Crystal & Symmetry & System & experiment & Functional & Remark & Volume [Å³/atom] \\
\hline
WPt5 & Amm2 & - & - & PET-OMat-S (machine-learned potential) & - & 15.6 \\
SrCuCl$_{4}$ & I4/mcm, no. 140 & - & - & PET-OMat-S+D3(BJ) (machine-learned potential) & not the ground state & 24.5 \\
Cd2SnSe2Te & C2/m & - & - & HSE06 & - & 26.1 \\
Ti$_{4}$Mn$_{3}$Fe & I4/mmm, no. 139 & uniaxially strained by +0.8% along [001] & - & r2SCAN & - & 13.0 \\
KAg$_{2}$MnBr$_{6}$ & P1, no. 1 & - & - & r2SCAN+U+rVV10 & - & 31.0 \\
Mg$_{4}$In$_{2}$Bi & Cmcm, no. 63 & - & - & r2SCAN & - & 25.2 \\
Ba$_{2}$TiPbO$_{6}$ & P4/mmm, no. 123 & - & - & LDA & - & 13.9 \\
CuNi2Sn & P4/mmm & - & CuNi2Sn (Fm-3m): volume = 13.05 Å³/atom (diffraction) & PBEsol & - & 12.8 \\
C$_{3}$N & Cmmm, no. 65 & - & - & r2SCAN+rVV10 & - & 12.2 \\
NbAsO$_{3}$ & Immm, no. 71 & - & - & r2SCAN+rVV10 & - & 11.7 \\
body-centered cubic Ta & - & NSP calculation & Ta (Im-3m): volume = 18.01 Å³/atom (diffraction) & r2SCAN & - & 18.1 \\
NbAu2 & P6/mmm & at 12 GPa & NbAu2 (P6/mmm) at ambient pressure: volume = 16.89 Å³/atom (diffraction) & LDA & - & 15.8 \\